Computed values

Ba2Sc2O5 in I4122, #98 by r²SCAN -> cell volume per atom 16 Å^3/atom
B1 PbSe, -1% biaxial strain in the (111) plane by PBEsol -> cell volume per atom 28 Å^3/atom [lab value: unstrained PbSe (Fm-3m): volume 28.67 Å³/atom (298 K, diffraction)]
RbLiTeO3 in R3, #146 by PBE -> cell volume per atom 23 Å^3/atom
Sn2N2S in Immm, #71 by PBEsol -> cell volume per atom 17 Å^3/atom